DFT results

defect chalcopyrite HgGa₂Te₄ [I4̄, #82] was studied in WC, where its effective mass of electrons equals 0.08 mₑ. rock salt SrS was studied in PBE, where its effective mass of electrons equals 0.41 mₑ. AgFeSe2 [Pna21] was studied in r²SCAN, where its effective mass of electrons equals 4.19 mₑ. Within r²SCAN, YCrS₃ (yttrium chromium sulfide) [Pnma, #62] is found to have an effective mass of electrons of 0.54 mₑ. Experiment gives BP (zincblende, F-43m) at ambient pressure an electron mass of 0.67 m_e (300 K). wurtzite BP (P = 8 GPa) was studied in PBEsol, where its effective mass of electrons equals 0.33 mₑ. Within PBEsol, ScAl2N3 [P3m1] is found to have an effective mass of electrons of 1.04 mₑ. defect chalcopyrite HgGa2Se4 [I-4] was studied in r²SCAN+rVV10, where its effective mass of electrons equals 0.15 mₑ. delafossite CuScO₂ [R3̄m, #166] was studied in r²SCAN, where its effective mass of electrons equals 0.70 mₑ. Within r²SCAN, KNa₂CuO₂ (potassium sodium copper oxide) [I4mm, #107] is found to have an effective mass of electrons of 0.76 mₑ. B1 BaS (biaxial ε∥ = +0.5%, (001) plane) was studied in PBEsol (remark: doubtful), where its effective mass of electrons equals 0.43 mₑ. Within r²SCAN, CsAu intermetallic [Pm3̄m, #221] (uniaxially strained by -2.4% along [001]) (remark: doubtful) is found to have an effective mass of electrons of 0.24 mₑ. TiSi₃C₄ [P4̄m2, #115] (biaxial ε∥ = +1%, (001) plane) was studied in LDA, where its effective mass of electrons equals 0.39 mₑ. When InP (F-43m) at ambient pressure is measured, the electron mass is 0.077 m_e (at Γ). Within PBE, zinc blende InP (P = 4 GPa) is found to have an effective mass of electrons of 0.07 mₑ. TcAlGe (technetium aluminum germanide) [C2/m, #12] was studied in r²SCAN, where its effective mass of electrons equals 0.51 mₑ. As measured, ZnO (wurtzite, P63mc) at ambient pressure has an electron mass of 0.28 m_e (isotropic). Within PBEsol, wurtzite ZnO [P6₃mc, #186] (P = 2.5 GPa) is found to have an effective mass of electrons of 0.13 mₑ. Within PBEsol, HfSiS₄ [I4₁/amd, #141] is found to have an effective mass of electrons of 0.33 mₑ. K₂MgI₄ (potassium magnesium iodide) [I4/mmm, #139] was studied in optB88-vdW, where its effective mass of electrons equals 0.58 mₑ. Li4GeSiS6 [Cm] was studied in PBE+D3, where its effective mass of electrons equals 0.90 mₑ. Experimentally, CdSe (F-43m) has an electron mass of 0.119 m_e (film, doped, 10.5 nm, 4.2 K, cyclotron resonance). sphalerite-type CdSe was studied in WC, where its effective mass of electrons equals 0.04 mₑ. Zn2SeTe [P-4m2] (+3% uniaxial strain along [001], other dimensions held) was studied in r²SCAN+rVV10, where its effective mass of electrons equals 0.12 mₑ. Within LDA, BaPb7Zn4S12 [Pm] is found to have an effective mass of electrons of 0.28 mₑ. Within PBEsol+D3, InAl₂P₂As [I4̄m2, #119] (remark: doubtful) is found to have an effective mass of electrons of 0.32 mₑ. Within PBEsol, SrMg₂N₂ (strontium magnesium nitride) [P3̄m1, #164] (biaxial ε∥ = +1.6%, (0001) plane) is found to have an effective mass of electrons of 0.19 mₑ. Within PBEsol, InAl3As4 [P-43m] is found to have an effective mass of electrons of 0.14 mₑ.